Simulation summary

Crystal  Symmetry  System  Method  Remark  Result  experiment
rhombohedral Al4C3  -  -  r2SCAN  -  incompressibility 171 GPa  bulk modulus 233 GPa
C22H34CoN2O20Zn  P-1  -  HSE06  -  max. abs. magnetic moment per Co atom (within atomic spheres) 2.62 Bohr magnetons  -
Zr3SnMo8O32  C2  (201) surface  r2SCAN  perhaps lowered by a distortion  surface energy per unit area 0.7 J m⁻²  -
InBN2  P-4m2  -  PET-MAD-S 1.6+D3(BJ) (machine-learned potential)  -  incompressibility 226 GPa  -
Ru4YAs12  Im-3  -  r2SCAN  -  As 4p orbital occupancy per atom 3.3; As 4p-band center vs. EF (occupied states) -3.27 eV  -
Zn2Cu2Ca3P4  P-3m1  -  r2SCAN  -  cell length a 4.014 Å; lattice parameter c 14.67 Å  a = 4.034, c = 14.604 Å (diffraction)
Rh3MgSc2  P-3m1  -  r2SCAN  -  formation enthalpy -0.9 eV atom⁻¹  -
Al4FeCa  Pmma  -  r2SCAN  -  mean Ca Bader volume 14.0 Å^3; mean Fe Bader volume 31.4 Å^3; mean Al Bader volume 15.3 Å^3  -
Sn3SeS5  R3  uniaxial [11-20] strain of -0.75%  GW (G0W0 from r2SCAN)  -  calculated direct band gap 2.429 eV  -
Zn3PtPd12  P4/mmm  -  r2SCAN  -  unscreened free-electron (Drude) plasma energy 4.72 eV; lowest of the three principal unscreened plasma energies 4.12 eV; negative of the ratio of the real to the imaginary part of the permittivity at 633 nm 0.79; solar energy absorption of an opaque layer 28 %; fraction of daylight transmitted by a 10-nm-thick film 26 %; width of the hyperbolic frequency range 0.00 eV  -
Ca3N2  R-3c  point defect Li_i, growth conditions most conducive to defect formation  r2SCAN with HSE06 band edges  -  formation energy (EF = Eg/2) 0.69 eV  -
CrSnB2O6  P-1  -  r2SCAN+U  -  stiffness coefficient c24 -14.1 GPa; stiffness coefficient c25 9.2 GPa; stiffness coefficient c26 9.9 GPa; stiffness coefficient c34 -24.7 GPa; stiffness coefficient c35 10.5 GPa; stiffness coefficient c36 2.4 GPa  -
Y5Rh4Ir  P4/mmm  -  r2SCAN  metallic, and in good metals electrons carry most of the heat  B/G 3.66; longitudinal elastic wave velocity (vl) 4.34 km/s; sound velocity vT (shear mode) 1.94 km/s; average elastic wave velocity vm 2.19 km/s; characteristic Debye temperature Θ 241 K; minimum lattice contribution to the thermal conductivity 0.62 W/mK  -
VMnNaCl6  P-31c  -  r2SCAN+U  -  magnetization M 0.8 μ_B/atom  -
Y2AsO  R-3m  -  r2SCAN  -  ρ 5.90 g/cm3; ΔE vs. competing phases 279 meV per atom; energy of cohesion 5.73 eV atom⁻¹; density of states at the Fermi level 0.36 per eV per atom  -
CePt2Si2  P4/nmm  -  r2SCAN  -  calculated Eg^SOC 0.00 eV  band gap 0 eV (CaBe2Ge2 type, a metal, no gap)